DFT results

Crystal	Symmetry	System	lab value	Theory	Remark	Result
N₃Sr₃V	Cmcm, #63	at 600 K	-	r²SCAN	-	median free path (heat carriers) 29 nm; median speed (heat carriers) 2.8 km/s; median lifetime (heat carriers) 7.1 ps
N₅V₄(100)	I4/m, #87	-	-	r²SCAN	-	surface energy 1.18 J/m²
BNi₃	Cmcm, #63	-	-	r²SCAN	-	states at the Fermi level per eV per atom of its element (Ni 3d) 0.67; states at the Fermi level per eV per atom of its element (B 2p) 0.22
CuIY(0001)	P3̄m1, #164	-	-	r2SCAN+rVV10	-	surface energy 0.12 J/m²
InPO4	Pnma	-	InPO4 (Cmcm): bulk modulus = 97 GPa (powder, synchrotron XRD in a diamond anvil cell)	r²SCAN	-	bulk modulus 104 GPa
As₂BaHgSr	Cmc2₁, #36	-	-	r2SCAN+rVV10	-	mean Bader charge (Ba) 1.33 e; mean Bader charge (Sr) 1.40 e; mean Bader charge (Hg) -0.21 e; mean Bader charge (As) -1.26 e
Hg2AsBr	Pmma	-	-	r2SCAN+rVV10	-	electrons per atom (filled shells, Hg 5d) 9.9; band centre from the valence band top (filled shells, Hg 5d) -6.15 eV; electrons per atom (filled shells, As 4s) 1.8; band centre from the valence band top (filled shells, As 4s) -10.41 eV; electrons per atom (filled shells, As 4p) 4.1; band centre from the valence band top (filled shells, As 4p) -2.07 eV
Ag₂BaMgO₈V₂	P3̄, #147	substitutional lithium on the magnesium site	-	r2SCAN with HSE06 band edges	further charges may be stable	transition level above valence band (0/-1) 0.94 eV; transition level below conduction band (0/-1) 3.48 eV